Computed values

With r2SCAN+U, we obtain for RbPb2PuBr8 (P2/m) a ΔH_f of -1.50 eV/atom.
Calculations on TaW2Mo8 (C2/m) with r2SCAN yield an average Bader volume of Ta of 14.7 Å³, an average Bader volume of W of 16.9 Å³ and an average Bader volume of Mo of 15.7 Å³.
With PBEsol, we obtain for GaAlNP (P3m1) (at 1.5 GPa) a lowest optical phonon frequency at Γ (imaginary shown as negative) of 107.8 cm⁻¹.
With r2SCAN, we obtain for BaSO3 (P21/m) a volume per atom of 16.3 Å3/atom.
With PBEsol+DMFT, we obtain for a (001)-oriented surface of AgNiO2 (silver nickel oxide) (C2/c) (5.0 Å film) a maximum PM-phase persistent d-shell moment of 1.190 μB and a maximum instantaneous local moment of a d shell of 1.491 μB.
Calculations on YLiSe2 (P-3m1) with PBEsol yield an average electron effective mass of 0.50 m0.
Calculations on A15 Mo3Sn with r2SCAN yield a vibrational Helmholtz free energy at 50 K of 33 meV/atom, a vibrational Helmholtz free energy at 100 K of 31 meV/atom, a vibrational Helmholtz free energy at 200 K of 15 meV/atom, a vibrational Helmholtz free energy at 298 K of -11 meV/atom, a vibrational Helmholtz free energy at 600 K of -135 meV/atom and a vibrational Helmholtz free energy at 1000 K of -359 meV/atom.
Experimentally, FeTe (P63/mmc) has a volume of 17.67 Å³/atom (diffraction). Calculations on FeTe (P63/mmc) with r2SCAN yield a volume per atom of 20.9 Å3/atom.